DFT results

Q: What does HSE06 give for Ba2SrRuO6 (Fm-3m)?
A: The calculated direct gap Eg^dir is 1.12 eV.

Task: estimate the HSE06 result for antifluorite potassium monoxide (Fm-3m).
Answer: calculated direct gap Eg^dir 3.66 eV

Experiment gives SnO2 (Pbcn) a band gap of 3.74 eV (film, optical transmission).
Task: estimate the HSE06 result for α-PbO2-type stannic oxide (Pbcn).
Answer: calculated direct gap Eg^dir 3.13 eV, calculated electronic band gap Eg with SOC included 3.14 eV and calculated spin-orbit-corrected direct band-gap energy 3.14 eV

Q: What does HSE06 give for Dy(OH)2Cl (P21/m) (remark: 4f levels left out)?
A: The calculated direct gap Eg^dir is 6.26 eV.

Task: estimate the HSE06 result for Rb2USi4O12 (P-1).
Answer: calculated direct gap Eg^dir 4.84 eV, calculated electronic band gap Eg with SOC included 4.52 eV and calculated spin-orbit-corrected direct band-gap energy 4.52 eV

Task: estimate the HSE06 result for Ra2ZnBi2 (Ibam).
Answer: calculated direct gap Eg^dir 0.78 eV, calculated electronic band gap Eg with SOC included 0.11 eV and calculated spin-orbit-corrected direct band-gap energy 0.11 eV

Task: estimate the r2SCAN result for Na7Cu3HgP4 (P1).
Answer: calculated direct gap Eg^dir 0.85 eV

Q: What does r2SCAN+rVV10 give for Cs2Li2CaI6 (C2/m)?
A: The calculated direct gap Eg^dir is 4.36 eV and the calculated electronic band gap Eg with SOC included is 4.24 eV.

Task: estimate the HSE06 result for C6H6CdINO3 (P-1).
Answer: calculated direct gap Eg^dir 4.31 eV, calculated electronic band gap Eg with SOC included 4.12 eV and calculated spin-orbit-corrected direct band-gap energy 4.16 eV

Experiment gives IrSi3P3 (Cm) a smallest direct gap of 1.8 eV (powder, diffuse reflectance).
Task: estimate the HSE06 result for IrSi3P3 (P1).
Answer: calculated direct gap Eg^dir 2.07 eV, calculated electronic band gap Eg with SOC included 1.47 eV and calculated spin-orbit-corrected direct band-gap energy 2.08 eV

Task: estimate the r2SCAN result for K2Nb3VO11 (P1).
Answer: calculated direct gap Eg^dir 1.96 eV

Q: What does HSE06 give for Rb4Mg3H10 (Cmce)?
A: The calculated direct gap Eg^dir is 4.59 eV and the calculated electronic band gap Eg with SOC included is 4.47 eV.

Experimentally, SnWO4 (β, cubic, P213) has a band gap of 2.6 eV.
Task: estimate the r2SCANh result for SnWO4 (stannous tungstate) (Ama2).
Answer: calculated direct gap Eg^dir 2.25 eV, calculated electronic band gap Eg with SOC included 1.85 eV, theoretical density 7.41 g/cm3 and ΔE vs. competing phases 67 meV atom⁻¹

Task: estimate the HSE06 result for Cd4Se3S (Pmn21).
Answer: calculated direct gap Eg^dir 1.68 eV

Task: estimate the HSE06 result for NbSeI (R3m).
Answer: calculated direct gap Eg^dir 1.33 eV

Task: estimate the r2SCAN result for CsAgAc2F8 (P2/m).
Answer: calculated direct gap Eg^dir 3.73 eV and calculated electronic band gap Eg with SOC included 3.56 eV

As measured, In3AlP4 (alloy, P63mc) has a band gap of 2.05 eV (nanostructure, 300 K, cathodoluminescence).
Q: What does r2SCAN+rVV10 give for In3AlP4 (P-43m)?
A: The calculated direct gap Eg^dir is 1.72 eV.

Task: estimate the HSE06 result for MgAs4 (P41212).
Answer: calculated direct gap Eg^dir 1.50 eV and calculated electronic band gap Eg with SOC included 1.45 eV

Q: What does r2SCAN+rVV10 give for Tl3US4 (Cmmm)?
A: The calculated direct gap Eg^dir is 0.41 eV and the calculated electronic band gap Eg with SOC included is 0.17 eV.

Q: What does HSE06 give for Li2TlAgCl6 (R3)?
A: The calculated direct gap Eg^dir is 2.27 eV, the calculated electronic band gap Eg with SOC included is 2.24 eV and the calculated spin-orbit-corrected direct band-gap energy is 2.24 eV.

Task: estimate the HSE06 result for V3O4F2 (P-1).
Answer: calculated direct gap Eg^dir 1.31 eV

Task: estimate the HSE06 result for C13H14ClNO2S2 (P21).
Answer: calculated direct gap Eg^dir 3.62 eV and calculated electronic band gap Eg with SOC included 3.58 eV

Q: What does HSE06 give for Na3Ba2YbBiSb2 (Amm2)?
A: The calculated direct gap Eg^dir is 1.24 eV, the calculated electronic band gap Eg with SOC included is 0.92 eV and the calculated spin-orbit-corrected direct band-gap energy is 0.92 eV.

Q: What does HSE06 give for AgZnGaS3 (Cm)?
A: The calculated direct gap Eg^dir is 1.98 eV.

Task: estimate the HSE06 result for Yb2O2(CN2) (P-3m1).
Answer: calculated direct gap Eg^dir 4.08 eV

Task: estimate the r2SCAN+rVV10 result for GaSbO4 (gallium antimonate) (I41md).
Answer: calculated direct gap Eg^dir 1.78 eV

Task: estimate the HSE06 result for C19H14Cl2O3 (P21).
Answer: calculated direct gap Eg^dir 4.39 eV and calculated electronic band gap Eg with SOC included 4.39 eV

Task: estimate the HSE06 result for Ho3VO6 (R-3) (remark: 4f levels left out).
Answer: calculated direct gap Eg^dir 3.06 eV

Q: What does HSE06 give for CuIn2PS2 (I-4m2)?
A: The calculated direct gap Eg^dir is 0.98 eV, the calculated electronic band gap Eg with SOC included is 0.97 eV and the calculated spin-orbit-corrected direct band-gap energy is 0.97 eV.

Task: estimate the HSE06 result for NaGdBr4 (P-1).
Answer: calculated direct gap Eg^dir 4.61 eV

Q: What does HSE06 give for Sc2SeS2 (Immm)?
A: The calculated direct gap Eg^dir is 2.58 eV.

Task: estimate the HSE06 result for MnTi2(PO4)3 (R-3c).
Answer: calculated direct gap Eg^dir 0.41 eV